Computed values

1. La3Ag3Au2 in #189: r²SCAN smallest silver–silver separation d_min 3.01 Å, dNN(Ag–Au) 3.01 Å, dNN(La–Au) 3.13 Å
2. TaFeNiRu in #47: r²SCAN reflectance at 450 nm 62 %, reflectance at 550 nm 62 %, reflectance at 633 nm 62 %, reflectance at 650 nm 61 %
3. C8H6EuNO8 in #2: r²SCAN+rVV10 energy above the convex hull 221 meV atom⁻¹, cohesive energy 5.30 eV per atom, ρ 2.58 g/cm^3
4. Ta2Pd in #139: PET-OMat-S (machine-learned potential) lowest zone-center optical phonon frequency (negative if imaginary) 84.20 cm-1
5. PdNi2Si4 in R-3m: MACE-MPA-0 (machine-learned potential) (remark: without LO-TO splitting) maximum zone-center phonon frequency (no LO-TO splitting) 354 cm-1
6. PdPt3Si4 in P-1, -1.5% uniaxial strain along [100]: HSE06 theoretical E_gap 0.00 eV
7. X2-yttrium oxyorthosilicate in #15, +1.5% biaxial strain in the (010) plane: r²SCAN a-axis lattice constant 14.66 Å, cell length b 6.693 Å, c lattice constant 10.58 Å, ρ 4.323 g/cm^3, average nearest-neighbour interatomic distance 1.856 Å, min. Si–1NN distance 1.624 Å; vs observed: Y2SiO5 (C2/c): a = 14.406, b = 6.728, c = 10.421 Å (diffraction, on the paper's own axes); unstrained Y2SiO5 (monoclinic C2/c): density = 4.44 g/cm³ (single crystal)
8. FeHf7Zr8O32 in #121: r²SCAN (remark: the magnetic order is undecided) highest magnetic moment on any atom 3.10 μB, magnetization 0.09 T, min(E_non-FM) − EFM 0.0 meV per magnetic atom